Calculated properties

r2SCAN+U gives Li2CoO4 in #164 an average volume per atom of 8.2 A^3/atom. DFT-PBEsol predicts that SnYbAs in #129 has an average volume per atom of 24.9 A^3/atom. PET-OMAD-S (machine-learned potential) predicts that CSi3 in #156 has an average volume per atom of 14.4 A^3/atom. DFT-PBEsol predicts that AlInP2 in #115 (uniaxially strained by -1.6% along [110]) has an average volume per atom of 22.6 A^3/atom. DFT-r2SCAN predicts that Li8ICl7 in #225 has an average volume per atom of 17.9 A^3/atom. DFT-PBE gives Ru2ZrBa3O9 in #164 an average volume per atom of 13.7 A^3/atom. When Ru2ZrBa3O9 (P63/mmc) is measured, the volume is 13.76 Å³/atom (diffraction). DFT-PBEsol gives B2 CuSc in #221 an average volume per atom of 16.6 A^3/atom. Experiment gives it a volume of 17.26 Å³/atom (diffraction). DFT (LDA) predicts that SrPb in Pm-3m has an average volume per atom of 31.9 A^3/atom. In experiments on SrPb (Cmcm), the volume is 35.66 Å³/atom (diffraction). r2SCAN+rVV10 gives Ga2BaAs2O7 in #148 an average volume per atom of 17.1 A^3/atom. r2SCAN+rVV10 predicts that Pb2SO4F2 in #12 has an average volume per atom of 16.1 A^3/atom. Experiment gives Pb2SO4F2 (C2/c) a volume of 14.53 Å³/atom (diffraction). DFT-r2SCAN predicts that WMoC in Pmn21 has an average volume per atom of 12.4 A^3/atom. PET-MAD-S 1.6 (machine-learned potential) predicts that AgRu2W in #225 has an average volume per atom of 14.7 A^3/atom.